{"compound": "tetragonal Co2 Hf1 Si2", "space_group": "I4/mmm", "method": "DFT (PBEsol)", "lowest zone-centre optic mode frequency (negative when imaginary) [cm-1]": 142.8, "mean linear expansion coefficient α at room temperature [ppm/°C]": 7.600, "heat-capacity-weighted average of the mode Grüneisen parameters at room temperature": 1.710, "C_p at room temperature [J/(mol K)]": 108.85, "298.15 K entropy [J/(mol K)]": 122.00}
{"compound": "rhombohedral ordered Hg0.5Cd0.5Se", "space_group": "R3m", "method": "DFT (PBEsol)", "lowest zone-centre optic mode frequency (negative when imaginary) [cm-1]": 25.31, "mean linear expansion coefficient α at room temperature [ppm/°C]": 3.716, "heat-capacity-weighted average of the mode Grüneisen parameters at room temperature": 0.412, "C_p at room temperature [J/(mol K)]": 48.40, "298.15 K entropy [J/(mol K)]": 92.42}
{"compound": "tetragonal Al1 Cu1 Pt2", "space_group": "P4/mmm", "method": "DFT (PBEsol)", "lowest zone-centre optic mode frequency (negative when imaginary) [cm-1]": 99.33, "mean linear expansion coefficient α at room temperature [ppm/°C]": 9.700, "heat-capacity-weighted average of the mode Grüneisen parameters at room temperature": 2.273, "C_p at room temperature [J/(mol K)]": 95.84, "298.15 K entropy [J/(mol K)]": 134.80}
{"compound": "hexagonal La2O2S", "space_group": "P-3m1", "method": "PET-OMAD-S (machine-learned potential)", "lowest zone-centre optic mode frequency (negative when imaginary) [cm-1]": 78.85, "mean linear expansion coefficient α at room temperature [ppm/°C]": 8.531, "linear thermal expansivity normal to the c-axis at room temperature [ppm/°C]": 7.127, "linear expansion coefficient α_∥c at room temperature [ppm/°C]": 11.34, "heat-capacity-weighted average of the mode Grüneisen parameters at room temperature": 1.257, "C_p at room temperature [J/(mol K)]": 114.15, "experiment": "linear thermal expansion coefficient = 3 10⁻⁶/K (hexagonal, single crystal, in the basal plane), linear thermal expansion coefficient = 6 10⁻⁶/K (hexagonal, single crystal, along c)"}
{"compound": "AlB2-type niobium diboride (NbB2)", "system": "8 GPa", "method": "PET-OMAD-S (machine-learned potential)", "lowest zone-centre optic mode frequency (negative when imaginary) [cm-1]": 423.4, "mean linear expansion coefficient α at room temperature [ppm/°C]": 6.906, "linear thermal expansivity normal to the c-axis at room temperature [ppm/°C]": 2.785, "linear expansion coefficient α_∥c at room temperature [ppm/°C]": 15.15, "heat-capacity-weighted average of the mode Grüneisen parameters at room temperature": 1.754, "C_p at room temperature [J/(mol K)]": 49.08, "experiment": "NbB2 (P6/mmm) at ambient pressure: linear thermal expansion coefficient = 8 10⁻⁶/K (300 to 1300 K), linear thermal expansion coefficient = 5.51 10⁻⁶/K (polycrystal, in the basal plane, 298 to 1023 K, high-temperature X-ray diffraction), linear thermal expansion coefficient = 8.4 10⁻⁶/K (along c), heat capacity = 11.445 cal/(mol K) (298 K)"}
{"compound": "trigonal ordered Cd0.5Zn0.5S0.5Se0.5", "space_group": "P3m1", "method": "PET-OMAD-S (machine-learned potential)", "lowest zone-centre optic mode frequency (negative when imaginary) [cm-1]": 46.36, "mean linear expansion coefficient α at room temperature [ppm/°C]": 5.545, "linear thermal expansivity normal to the c-axis at room temperature [ppm/°C]": 2.469, "linear expansion coefficient α_∥c at room temperature [ppm/°C]": 11.70, "heat-capacity-weighted average of the mode Grüneisen parameters at room temperature": 0.588, "C_p at room temperature [J/(mol K)]": 47.12}
{"compound": "2H-CuScO2", "space_group": "P63/mmc", "method": "DFT (PBEsol)", "lowest zone-centre optic mode frequency (negative when imaginary) [cm-1]": 49.91, "mean linear expansion coefficient α at room temperature [ppm/°C]": 2.282, "linear thermal expansivity normal to the c-axis at room temperature [ppm/°C]": 5.133, "linear expansion coefficient α_∥c at room temperature [ppm/°C]": -3.420, "heat-capacity-weighted average of the mode Grüneisen parameters at room temperature": 0.375, "C_p at room temperature [J/(mol K)]": 78.60}
{"compound": "defect chalcopyrite mercury gallium telluride (HgGa2Te4)", "space_group": "I-4", "method": "PET-OMAD-S (machine-learned potential)", "lowest zone-centre optic mode frequency (negative when imaginary) [cm-1]": 41.26, "mean linear expansion coefficient α at room temperature [ppm/°C]": 8.956, "heat-capacity-weighted average of the mode Grüneisen parameters at room temperature": 0.598, "C_p at room temperature [J/(mol K)]": 170.10, "298.15 K entropy [J/(mol K)]": 319.69}
{"compound": "cubic Al1 Cu2 Ti1", "space_group": "Fm-3m", "system": "16 GPa", "method": "DFT (PBEsol)", "lowest zone-centre optic mode frequency (negative when imaginary) [cm-1]": 173.5, "mean linear expansion coefficient α at room temperature [ppm/°C]": 7.470, "heat-capacity-weighted average of the mode Grüneisen parameters at room temperature": 1.556, "C_p at room temperature [J/(mol K)]": 91.20, "298.15 K entropy [J/(mol K)]": 107.92}
{"compound": "tetragonal Al2 As1 In1 P2", "space_group": "I-4m2", "method": "PET-OMAD-S (machine-learned potential)", "lowest zone-centre optic mode frequency (negative when imaginary) [cm-1]": 73.70, "mean linear expansion coefficient α at room temperature [ppm/°C]": 3.579, "heat-capacity-weighted average of the mode Grüneisen parameters at room temperature": 0.481, "C_p at room temperature [J/(mol K)]": 131.58, "298.15 K entropy [J/(mol K)]": 165.66}
{"compound": "hexagonal zinc telluride (ZnTe)", "space_group": "P6_3mc", "method": "DFT (PBEsol)", "lowest zone-centre optic mode frequency (negative when imaginary) [cm-1]": 44.19, "mean linear expansion coefficient α at room temperature [ppm/°C]": 8.009, "linear thermal expansivity normal to the c-axis at room temperature [ppm/°C]": 7.923, "linear expansion coefficient α_∥c at room temperature [ppm/°C]": 8.182, "heat-capacity-weighted average of the mode Grüneisen parameters at room temperature": 0.839, "C_p at room temperature [J/(mol K)]": 48.36, "experiment": "ZnTe (F-43m): linear thermal expansion coefficient = 8.33 10⁻⁶/K (300 K, handbook value), linear thermal expansion coefficient = 8.2 10⁻⁶/K (300 K), heat capacity = 49.7 J/(mol K) (298 K, experimental value from handbooks); ZnTe (cubic, F-43m): linear thermal expansion coefficient = 8.19 10⁻⁶/K (283 K); ZnTe (zincblende, F-43m): Grüneisen parameter = 0.07 (low-temperature limit, from thermal expansion)"}
{"compound": "rhombohedral ordered Ga0.75Al0.25As", "space_group": "R3m", "method": "DFT (PBEsol)", "lowest zone-centre optic mode frequency (negative when imaginary) [cm-1]": 49.78, "mean linear expansion coefficient α at room temperature [ppm/°C]": 5.775, "linear thermal expansivity normal to the c-axis at room temperature [ppm/°C]": 5.836, "linear expansion coefficient α_∥c at room temperature [ppm/°C]": 5.652, "heat-capacity-weighted average of the mode Grüneisen parameters at room temperature": 0.725, "C_p at room temperature [J/(mol K)]": 46.10}
{"compound": "cubic Ag1 Li2 Pb1", "space_group": "F-43m", "method": "PET-OMAD-S (machine-learned potential)", "lowest zone-centre optic mode frequency (negative when imaginary) [cm-1]": 108.9, "mean linear expansion coefficient α at room temperature [ppm/°C]": 27.77, "heat-capacity-weighted average of the mode Grüneisen parameters at room temperature": 1.733, "C_p at room temperature [J/(mol K)]": 97.08, "298.15 K entropy [J/(mol K)]": 150.64}
{"compound": "cubic tantalum(II) oxide (TaO)", "space_group": "Pm-3m", "method": "DFT (PBEsol)", "lowest zone-centre optic mode frequency (negative when imaginary) [cm-1]": 114.5, "mean linear expansion coefficient α at room temperature [ppm/°C]": 4.911, "heat-capacity-weighted average of the mode Grüneisen parameters at room temperature": 1.534, "C_p at room temperature [J/(mol K)]": 40.88, "298.15 K entropy [J/(mol K)]": 46.04}
{"compound": "ThCr2Si2-type Co2ScSi2", "method": "PET-OMAD-S (machine-learned potential)", "lowest zone-centre optic mode frequency (negative when imaginary) [cm-1]": 196.7, "mean linear expansion coefficient α at room temperature [ppm/°C]": 8.359, "heat-capacity-weighted average of the mode Grüneisen parameters at room temperature": 1.532, "C_p at room temperature [J/(mol K)]": 106.95, "298.15 K entropy [J/(mol K)]": 109.20}
{"compound": "dolomite-type CdMgC2O6", "space_group": "R-3", "method": "DFT (PBEsol)", "lowest zone-centre optic mode frequency (negative when imaginary) [cm-1]": 132.2, "mean linear expansion coefficient α at room temperature [ppm/°C]": 10.08, "heat-capacity-weighted average of the mode Grüneisen parameters at room temperature": 1.227, "C_p at room temperature [J/(mol K)]": 158.4, "298.15 K entropy [J/(mol K)]": 161.9}
{"compound": "antifluorite sodium monoxide (Na2O)", "method": "PET-OMAD-S (machine-learned potential)", "lowest zone-centre optic mode frequency (negative when imaginary) [cm-1]": 237.7, "mean linear expansion coefficient α at room temperature [ppm/°C]": 26.25, "heat-capacity-weighted average of the mode Grüneisen parameters at room temperature": 1.426, "C_p at room temperature [J/(mol K)]": 69.45, "298.15 K entropy [J/(mol K)]": 77.07, "experiment": "heat capacity = 69.1 J/(mol K) (298 K), standard entropy = 75.1 J/(mol K) (298 K)"}
{"compound": "B20 CoSi", "space_group": "P213", "method": "DFT (PBEsol)", "lowest zone-centre optic mode frequency (negative when imaginary) [cm-1]": 202.8, "mean linear expansion coefficient α at room temperature [ppm/°C]": 8.256, "heat-capacity-weighted average of the mode Grüneisen parameters at room temperature": 1.812, "C_p at room temperature [J/(mol K)]": 42.66, "298.15 K entropy [J/(mol K)]": 40.16, "experiment": "linear thermal expansion coefficient = 11.1 10⁻⁶/K (293 to 1073 K), heat capacity = 44.335 J/(mol K) (298.15 K), standard entropy = 43.1 J/(mol K)"}
{"compound": "rhombohedral ordered Ga0.5Al0.5N", "space_group": "R-3m", "method": "DFT (PBEsol)", "lowest zone-centre optic mode frequency (negative when imaginary) [cm-1]": 194.6, "mean linear expansion coefficient α at room temperature [ppm/°C]": 8.808, "linear thermal expansivity normal to the c-axis at room temperature [ppm/°C]": 8.805, "linear expansion coefficient α_∥c at room temperature [ppm/°C]": 8.813, "heat-capacity-weighted average of the mode Grüneisen parameters at room temperature": 1.925, "C_p at room temperature [J/(mol K)]": 36.84}
{"compound": "chalcopyrite LiGaTe2", "space_group": "I-42d", "method": "PET-OMAD-S (machine-learned potential)", "lowest zone-centre optic mode frequency (negative when imaginary) [cm-1]": 42.22, "mean linear expansion coefficient α at room temperature [ppm/°C]": 16.65, "heat-capacity-weighted average of the mode Grüneisen parameters at room temperature": 1.053, "C_p at room temperature [J/(mol K)]": 94.40, "298.15 K entropy [J/(mol K)]": 154.08, "experiment": "linear thermal expansion coefficient = 9.8 10⁻⁶/K (chalcopyrite, 303 to 563 K, variable-temperature powder XRD)"}
{"compound": "TlBiS2", "space_group": "R-3m", "system": "at 6 GPa", "method": "DFT (PBEsol)", "lowest zone-centre optic mode frequency (negative when imaginary) [cm-1]": 58.79, "mean linear expansion coefficient α at room temperature [ppm/°C]": 9.500, "heat-capacity-weighted average of the mode Grüneisen parameters at room temperature": 1.252, "C_p at room temperature [J/(mol K)]": 96.32, "298.15 K entropy [J/(mol K)]": 164.56}
{"compound": "trigonal Ga3 Pt2", "space_group": "P-3m1", "method": "DFT (PBEsol)", "lowest zone-centre optic mode frequency (negative when imaginary) [cm-1]": 85.85, "mean linear expansion coefficient α at room temperature [ppm/°C]": 11.86, "heat-capacity-weighted average of the mode Grüneisen parameters at room temperature": 2.203, "C_p at room temperature [J/(mol K)]": 123.50, "298.15 K entropy [J/(mol K)]": 198.35}
{"compound": "hexagonal hafnium diboride (HfB2)", "method": "PET-OMAD-S (machine-learned potential)", "lowest zone-centre optic mode frequency (negative when imaginary) [cm-1]": 417.0, "mean linear expansion coefficient α at room temperature [ppm/°C]": 5.080, "linear thermal expansivity normal to the c-axis at room temperature [ppm/°C]": 2.963, "linear expansion coefficient α_∥c at room temperature [ppm/°C]": 9.316, "heat-capacity-weighted average of the mode Grüneisen parameters at room temperature": 1.200, "C_p at room temperature [J/(mol K)]": 50.58, "experiment": "linear thermal expansion coefficient = 5.3 10⁻⁶/K (C32), linear thermal expansion coefficient = 6.39 10⁻⁶/K (polycrystal, in the basal plane, 298 to 1023 K, high-temperature X-ray diffraction), linear thermal expansion coefficient = 6.81 10⁻⁶/K (polycrystal, along c, 298 to 1023 K, high-temperature X-ray diffraction), heat capacity = 49.45 J/(mol K) (298 K)"}
{"compound": "cubic Ga3 Li1", "space_group": "Pm-3m", "method": "PET-OMAD-S (machine-learned potential)", "lowest zone-centre optic mode frequency (negative when imaginary) [cm-1]": 90.97, "mean linear expansion coefficient α at room temperature [ppm/°C]": 37.62, "heat-capacity-weighted average of the mode Grüneisen parameters at room temperature": 2.977, "C_p at room temperature [J/(mol K)]": 103.76, "298.15 K entropy [J/(mol K)]": 153.72}